Simulation summary

Crystal, Space group, System, experiment, Functional, Remark, Result
α-hafnium metal, -, at 4.5 GPa, -, GGA-PBEsol, without LO-TO splitting, highest zone-center phonon frequency 119 cm-1
Al2BGaN4, I-42m, -0.8% isotropic strain within the (100) plane, -, GGA-PBEsol, -, "hole mass (harmonic mean over directions) 0.593 m_e; shear modulus (Hill average) 147.2 GPa; Young's modulus (Hill average) 366.2 GPa; energy relative to the unstrained cell 1.499 meV/atom; mean in-plane stress, positive in tension -2.987 GPa"
Li2MnO2, Immm, -, -, HSE, -, formation energy -1.82 eV/atom
Hg3S3Se, P1, -, -, r²SCAN+rVV10, -, density 7.54 g/cm³; energy above competing phases 60 meV/atom; cohesive energy 2.17 eV/atom
CePd2Sn2, P4/nmm, -, -, r²SCAN, -, largest atomic moment 1.06 μB; magnetisation 0.00 T; size of the spin polarisation at Fermi level 0.0 %; lead of parallel spins over the best other order -5 meV per magnetic atom
In2NP, P3m1, -, -, DFT-LDA, -, volume 19.5 Å³/atom
HfZrN2, P4/mmm, -, -, LAK, -, density of states within about 0.4 eV of the Fermi level 0.305 states/eV per atom
CuFe2Li7O10, P-1, -, -, r²SCAN+U, -, formation energy -1.72 eV/atom
rock-salt YSe, Fm-3m, +1% biaxial strain in the (001) plane, -, PET-MAD-S 1.6 (machine-learned potential), -, "energy relative to the unstrained cell 2.960 meV/atom; mean in-plane stress, positive in tension 1.930 GPa"
PbMoO4, I41/amd, -, -, "an optimally tuned hybrid (PBE-based, with a spin-orbit correction)", -, "computed excess of the least direct gap over the band gap, by the optimally tuned hybrid 0.00 eV"
CdF6LiSc, P-31c, temperature: 300, -, "Boltzmann equation in PET-MAD, on a structure that the potential relaxed and DFT didn't", -, share of the lattice thermal conductivity that is tunnelling between modes at 300 K by the Boltzmann equation in a learned potential 24 %; share of the heat-carrying phonons' scattering that is by four-phonon collisions at 300 K by the Boltzmann equation in a learned potential 10 %; free path beyond which half of the heat is carried at 300 K by the Boltzmann equation in a learned potential 8.3 nm
hcp Mg, P63/mmc, -, -, EAM (force field), -, lowest optical phonon at the zone centre (negative if imaginary) 111.5 cm⁻¹
scandium carbodiimide, R-3c, -, -, r²SCAN, -, volume 13.5 Å³/atom
KLiTe2Zn, I-4m2, -, -, r²SCAN, -, density 4.24 g/cm³; energy above competing phases -11 meV/atom; cohesive energy 2.70 eV/atom
lead bromoiodide, Pnma, -, -, GGA-PBE, -, density 5.63 g/cm³; cohesive energy 2.65 eV/atom
O2PbSn, P4/nmm, "nanosheet, layer number N = 1", -, PBE+D3(BJ), -, cleavage energy 0.47 J/m2
Ca3IrO6, R-3c, -, -, r²SCAN, -, net magnetic moment 0.00 μB/atom
cuprite (dicopper oxide), -, -, volume = 12.97 Å³/atom (diffraction), WC, -, volume 12.8 Å³/atom
Br|Ge1Si1|H at −1% strain with 23.5×10¹² electrons per cm², -, -, -, "VASP (PBE, rigid bands)", -, Stark shift of the gap 74 meV; gate voltage 1.60 V; capacitance-equivalent thickness 1.38 nm
CN3Zr4, P4/mmm, -, -, PBEsol with the coupling to phonons, -, Sommerfeld coefficient γ 9.15 mJ/(mol K²)
Al5RhTa2, P4/mmm, -, -, GGA-PBEsol, -, lowest optical phonon at the zone centre (negative if imaginary) 82.63 cm⁻¹; resistivity from phonons at 300 K (in the basal plane) 72.64 μΩ cm; resistivity from phonons at 300 K (along c) 64.28 μΩ cm; electron-phonon coupling constant λ 0.841; electrons' mean free path at 300 K 3.188 nm
K2SeBr6, P4/mnc, -, -, HSE, -, computed band gap 2.47 eV
HfN4Ti2Zr, P4/mmm, -, -, rVV10, -, density of states within about 0.2 eV of the Fermi level 0.408 states/eV per atom
cubic diamond (carbon), -, +1.6% uniaxial deformation along [001], -, GFN1-xTB (tight binding), -, lowest optical phonon at the zone centre (negative if imaginary) 1303 cm⁻¹